{"compound": "NdRh2Pd4InB", "space_group": "P4mm", "method": "r2SCAN meta-GGA", "remark": "4f moments left out", "magnetization M [μB per atom]": 0.00}
{"compound": "MnZr15O32", "space_group": "P1", "method": "r2SCAN meta-GGA", "remark": "the magnetic order is undecided", "magnetization M [μB per atom]": 0.06}
{"compound": "Ag3Cr(PO4)2", "space_group": "C2/m", "method": "r2SCAN+U", "magnetization M [μB per atom]": 0.00}
{"compound": "Fe3Co2Ni7", "space_group": "C2", "system": "(001) in-plane biaxial strain of +2%", "method": "r2SCAN meta-GGA", "magnetization M [μB per atom]": 1.45}
{"compound": "CeYO2Se", "space_group": "Cm", "method": "r2SCAN meta-GGA", "magnetization M [μB per atom]": 0.20}
{"compound": "Ba4Zn2Al3", "space_group": "C2/m", "method": "r2SCAN meta-GGA", "magnetization M [μB per atom]": 0.00}
{"compound": "AlZr4Se8", "space_group": "F-43m", "method": "r2SCAN meta-GGA", "magnetization M [μB per atom]": 0.00}
{"compound": "GdPdAl", "space_group": "Pnma", "method": "v2-sregTM", "magnetization M [μB per atom]": 2.41}
{"compound": "RuCu2Ag", "space_group": "F-43m", "method": "HSEsol", "magnetization M [μB per atom]": 0.53}
{"compound": "CrHgTe4", "space_group": "P2/m", "method": "DFT (PBEsol)", "magnetization M [μB per atom]": 0.00}
{"compound": "Ti2CoRu2IrAl2", "space_group": "R3m", "method": "r2SCAN meta-GGA", "magnetization M [μB per atom]": 0.00}
{"compound": "Ge2As2Te5", "space_group": "P-3m1", "method": "r2SCAN+rVV10", "magnetization M [μB per atom]": 0.00}
{"compound": "ScGa3N4", "space_group": "Cm", "method": "r2SCAN meta-GGA", "magnetization M [μB per atom]": 0.00}
{"compound": "In3C2F", "space_group": "P-1", "method": "r2SCAN meta-GGA", "magnetization M [μB per atom]": 0.00}
{"compound": "MnFeCoGa", "space_group": "Pmmm", "method": "r2SCAN meta-GGA", "magnetization M [μB per atom]": 1.84, "lab value": "MnFeCoGa (F-43m): saturation moment per atom 0.8025 μB (5 K, SQUID magnetometry)"}
{"compound": "Li2RhF6", "space_group": "P4_2/mnm", "method": "r2SCAN meta-GGA", "magnetization M [μB per atom]": 0.11}
{"compound": "LaBO3", "space_group": "Pnma", "method": "HSE06 hybrid DFT", "magnetization M [μB per atom]": 0.00}
{"compound": "Li2CuCdCl6", "space_group": "C2/c", "method": "r2SCAN+U", "magnetization M [μB per atom]": 0.10}
{"compound": "V2InC", "space_group": "P63/mmc", "method": "r2SCAN meta-GGA", "magnetization M [μB per atom]": 0.00}
{"compound": "NpSn2Cl8", "space_group": "C2/m", "method": "r2SCAN+rVV10", "magnetization M [μB per atom]": 0.27}
{"compound": "Fe2Co3Ni", "space_group": "P4mm", "method": "r2SCAN+rVV10", "magnetization M [μB per atom]": 1.93}
{"compound": "Y5W2O12", "space_group": "C2/m", "method": "r2SCAN+U", "magnetization M [μB per atom]": 0.05}
{"compound": "Cs3LiCu2Br8", "space_group": "P-3m1", "method": "r2SCAN+rVV10", "magnetization M [μB per atom]": 0.14}
{"compound": "RbLi6IrO6", "space_group": "R-3m", "method": "r2SCAN meta-GGA", "magnetization M [μB per atom]": 0.00}